First-principles data

We ran PBEsol on RbKPdC2 (space group P3m1) and found that its theoretical lowest direct band-gap energy E_dir is 1.466 eV.
When ZnInAsTe (space group R3m) is calculated with LDA, the theoretical lowest direct band-gap energy E_dir is 0.256 eV.
When cubic potassium niobate (-0.5% uniaxial strain along [001]) is calculated with HISS, the theoretical lowest direct band-gap energy E_dir is 4.314 eV and the median energy of optical transitions is 7.607 eV.
We ran mTASK on RaAuSeF (space group P4/nmm) (-1.5% biaxial strain in the (110) plane, other dimensions held) and found that its theoretical lowest direct band-gap energy E_dir is 1.246 eV.
We ran r²SCAN+SOC on NaCuHgSnS4 (space group I-4) and found that its theoretical lowest direct band-gap energy E_dir is 0.431 eV.
When ordered ZnS0.4Te0.6 (space group Imm2) is calculated with HSE06, the theoretical lowest direct band-gap energy E_dir is 1.857 eV.
We ran PBE0 on Sc2AlN3 (space group I4/mmm) and found that its theoretical lowest direct band-gap energy E_dir is 2.188 eV.
We ran r²SCAN on a (010)-oriented Ba2GeO2Te2 surface (space group P2_1/m) (6.4 Å film) and found that its theoretical lowest direct band-gap energy E_dir is 2.526 eV.
We ran GLLB-SC on CuInBr4 (space group C2/m) (+1.2% biaxial strain in the (100) plane) and found that its theoretical lowest direct band-gap energy E_dir is 2.231 eV.
We ran evGW0@PBEsol on Cs2Li2OIBr (space group I4mm) and found that its theoretical lowest direct band-gap energy E_dir is 3.336 eV.
We ran HISS on a (001)-oriented NaCuZrTe3 surface (space group Pnma) (5.4 Å film) and found that its theoretical lowest direct band-gap energy E_dir is 1.526 eV.
When InGa5Sb5As (space group P3m1) is calculated with B3LYP, the theoretical lowest direct band-gap energy E_dir is 0.489 eV.
We ran GW (G0W0@r²SCAN) on Ba2AuBi (space group Fm-3m) and found that its theoretical lowest direct band-gap energy E_dir is 1.337 eV.
When TaIrSi (space group F-43m) (-3% uniaxial strain along [111]) is calculated with BEEF-vdW, the theoretical lowest direct band-gap energy E_dir is 1.317 eV.
When ordered Mg0.5Zn0.5O (space group P-4m2) (-1.5% biaxial strain in the (001) plane) is calculated with r²SCAN0, the theoretical lowest direct band-gap energy E_dir is 4.485 eV. In the lab, Mg0.5Zn0.5O (alloy, P63mc) shows a band gap of 4.5 eV (film).
We ran GW (G0W0@HSE06) on GaPbIO6 (space group P312) (+1% biaxial strain in the (0001) plane) and found that its theoretical lowest direct band-gap energy E_dir is 4.689 eV.